DFT-r2SCAN gives a hexagonal TbAuIn(0001) slab in P-62m, #189 (Tb3Au-terminated, with Au2In3 beneath) an E_vac − E_F of 3.11 eV.

DFT-r2SCAN predicts that cubic Ti3Ag in Pm-3n, #223 has a ΔE_f of 0.03 eV/atom.

DFT-PBEsol gives tetragonal ordered Hf0.5Ti0.5Rh3 in P4/mmm, #123 (-2.4% biaxial strain in the (001) plane) a cell volume per atom of 13.9 A^3/atom.

DFT-r2SCAN gives hexagonal BaSrGa2Ge2 in P63/mmc, #194 a C11 of 105 GPa, a C12 of 23.1 GPa, a C13 of 28.8 GPa, a C33 of 67.0 GPa and a C44 of 41.0 GPa.

DFT-r2SCAN gives monoclinic Ba6Pt3Au in P21/m, #11 a 5d-projected local density of states at the Fermi level per eV per barium atom of 0.64, a 5d-projected local density of states at the Fermi level per eV per platinum atom of 0.054 and a 5d-projected local density of states at the Fermi level per eV per gold atom of 0.029.

rVV10 gives thiospinel FeCr2S4 a spin contribution to the Fe magnetic moment of 2.89 μB and a spin contribution to the Cr magnetic moment of 2.52 μB. As measured, it has an ordered moment of 3.69 μB (for Fe, at 4 K, by neutron diffraction, on a powder) and an ordered moment of 2.64 μB (cubic spinel, for Cr, 4 K, neutron powder diffraction).

DFT-r2SCAN predicts that hexagonal Co3Si in P63/mmc, #194 has a bulk modulus B of 217 GPa.

r2SCAN+rVV10 with HSE06 band edges gives O on Sb's site in wurtzite GaSb in P63mc (in the growth that favours it most) (remark: further charges may be stable) a formation energy at the VBM for charge state +1 of 2.62 eV, a formation energy at the VBM for charge state 0 of 2.84 eV, a formation energy at the VBM for charge state -1 of 2.88 eV, a formation energy at the VBM for charge state -2 of 3.79 eV and a formation energy at the VBM for charge state -3 of 4.70 eV.

DFT-r2SCAN predicts that Hf2Ru3Si4 in C2/c has a number of 5d electrons per hafnium atom in filled states of 3.2, a centre of gravity of the occupied Hf 5d states with respect to the Fermi energy of -3.30 eV, a number of 4d electrons per ruthenium atom in filled states of 7.5, a centre of gravity of the occupied Ru 4d states with respect to the Fermi energy of -3.42 eV, a number of 3p electrons per silicon atom in filled states of 2.7 and a centre of gravity of the occupied Si 3p states with respect to the Fermi energy of -4.72 eV.

DFT-r2SCAN gives monoclinic Sr3CuIrO6 in C2/c, #15 a magnitude of the Cu spin magnetic moment with spin-orbit coupling of 0.59 μB.

r2SCAN+D3(BJ) predicts that a neutral W vacancy (V_W) (site 4 of 4) in trigonal TaW4MoN6 in P3m1, #156 (48-atom cell) has a mean density of states in a window of roughly ±0.4 eV centred on E_F of 0.543 states/eV per atom.

DFT-r2SCAN predicts that monoclinic Ag2P2O7 in C2/m, #12 has a calculated minimum direct band gap of 0.72 eV.